Computed values

r2SCAN meta-GGA run on Zr₃Fe (C2/m, #12) finished: formation energy per atom = 0.00 eV per atom
VASP (PBEsol with hybrid band edges) run on WS₂:Nb ([Nb] = 10^20.4 cm⁻³, growth temperature 1000 °C, anion share 1) finished: log10 of the free hole concentration p in cm⁻³ = 19.84, log10 of the solubility limit in cm⁻³ = 20.40, supersaturation of the dopant = -0.0131 eV
r2SCAN meta-GGA run on CsHSe (P4/nmm) finished: mass per unit volume = 3.98 g/cm³, cohesive energy = 2.69 eV per atom
r2SCAN meta-GGA run on AcGaO (Cmcm, #63) finished: average volume per atom = 23.6 Å3/atom
DFT-LDA run on Pd2AsTe3Se3 (R3) finished: mass per unit volume = 7.75 g/cm³, D(E_F) = 0.46 per eV per atom
DFT (PBEsol) run on Si₂As₂O (Cmc2₁, #36) finished: CBM effective mass = 0.37 m_0
DFT (PBEsol) run on W₃Nb₂ (I4/mmm, #139) finished: elastic constant C33 = 425.3 GPa, elastic constant C44 = 94.03 GPa, free-carrier plasma energy averaged over all directions = 7.306 eV, ħω_p,ab = 7.561 eV, c-axis Drude plasma frequency = 6.768 eV, ρ × λ (directional average) = 7.964 10⁻¹⁶ Ω m²
Boltzmann equation in r2SCAN+rVV10 run on Tl₃LaCu₂S₄ (C2/m, #12), temperature: 300 finished: lattice thermal conductivity (κ_xx + κ_yy + κ_zz)/3 at 300 K (r2SCAN, BTE) = 0.49 W/m·K
DFT-LDA run on CdTe, +0.5% (001) biaxial strain finished: CBM effective mass = 0.05 m_0 [lab value: unstrained CdTe (F-43m): electron mass = 0.096 m_e (298 K, density-of-states)]
HSE06 hybrid DFT run on VMoO₅(OH) (Cm, #8) finished: theoretical smallest direct band-gap energy E_g,dir = 4.39 eV
r2SCAN meta-GGA run on Ba₃EuO₃Cl₃ (R3, #146) (remark: the magnetic order is undecided) finished: magnetic moment = 0.60 μ_B/atom
HSE06 hybrid DFT run on BaZr(BO3)2 (P21/m) finished: theoretical smallest direct band-gap energy E_g,dir = 5.10 eV
r2SCAN meta-GGA run on PbVO₃ (P4mm, #99) finished: average volume per atom = 13.7 Å3/atom [lab value: volume = 13.53 Å³/atom (300 K, diffraction)]
r2SCAN meta-GGA run on SrNi12B6 (R-3m) finished: magnetic moment = 0.00 μ_B/atom
PET-OMAD-S (machine-learned potential) run on Au, under 4.5 GPa finished: compression modulus = 187 GPa [lab value: Au (Fm-3m) at ambient pressure: bulk modulus = 171 GPa]
HSE06 hybrid DFT run on Cu₂BeO₃ (I4̄m2, #119) finished: theoretical energy band gap = 2.81 eV